| Compound | Symmetry | System | observed | Functional | Remark | Result |
|---|---|---|---|---|---|---|
| Na2FeO3 | C2/m | transition: Néel | - | r²SCAN+U fit to orders | - | Curie–Weiss temperature Θ$_{CW}$ from exchange parameters fitted to magnetic orderings -279 K |
| VMoS$_{4}$ | No. 51 | two-dimensional structure, number of layers: 2 | - | DFT (LDA) | - | energy of cleavage 0.43 J m-2 |
| LiYTe2 | R-3m | - | - | r²SCAN+rVV10 | - | atomic volume 28.5 Å^3/atom |
| CaNbO$_{4}$H | No. 29 | - | - | DFT (r2SCAN) | without LO-TO splitting | highest Γ-point phonon frequency 3360 1/cm |
| Ca3Cu2Mn3O12 | P1 | - | - | r²SCAN+U | - | atomic volume 11.6 Å^3/atom |
| MgPbF$_{6}$ | No. 148 | - | - | DFT (r2SCAN) | - | effective mass of the large electron polaron 2.376 m₀; dimensionless Fröhlich parameter α (electrons) 4.28; Fröhlich polaron binding energy for electrons 213.0 meV; average LO phonon energy 47 meV; high-frequency dielectric constant ε$_{∞}$ used in the polaron model 2.30; total (electronic + ionic) dielectric constant used for polaron modeling 5.9 |
| rosiaite-type PbSb$_{2}$O$_{6}$ | - | +1% (0001) biaxial strain | unstrained PbSb2O6 (P-31m): volume = 14.54 Å³/atom (diffraction) | PET-MAD-S 1.6 (machine-learned potential) | - | atomic volume 15.0 Å^3/atom |
| β-Na$_{2}$S$_{2}$ | - | - | - | DD-RSH-CAM | - | calculated DD-RSH-CAM E$_{g}$(min. direct) − E$_{g}$(fundamental) 0.00 eV |